First-principles data

Within r²SCAN, CoNiSi in Pnma is found to have an average volume per atom of 10 Å³ per atom.

Within r²SCAN+rVV10, Nb<sub>2</sub>PdSe<sub>6</sub> in P2<sub>1</sub>/c is found to have an average volume per atom of 23 Å³ per atom.

Within r²SCAN, Ca<sub>2</sub>Ir<sub>2</sub>In in Immm is found to have an average volume per atom of 22 Å³ per atom.

Na2InNpCl6 in R3 was studied in r²SCAN+U, where its average volume per atom equals 29 Å³ per atom.

Within r²SCAN, VMoRu<sub>2</sub> in P4/mmm is found to have an average volume per atom of 14 Å³ per atom.

neodymium oxytungstate in P2<sub>1</sub>2<sub>1</sub>2<sub>1</sub> was studied in r²SCAN+U, where its average volume per atom equals 15 Å³ per atom. As measured, Nd2WO6 (C2/c) has a volume of 13.86 Å³/atom (diffraction).

Within HSE06+D3(BJ), In<sub>3</sub>Ga<sub>5</sub>Se<sub>5</sub>S<sub>3</sub> in P3m1 (+1.5% (0001) biaxial strain) is found to have an average volume per atom of 25 Å³ per atom.

La3Bi6SbAs2 in C2/m (+0.5% biaxial strain in the (010) plane) was studied in PBEsol, where its average volume per atom equals 28 Å³ per atom.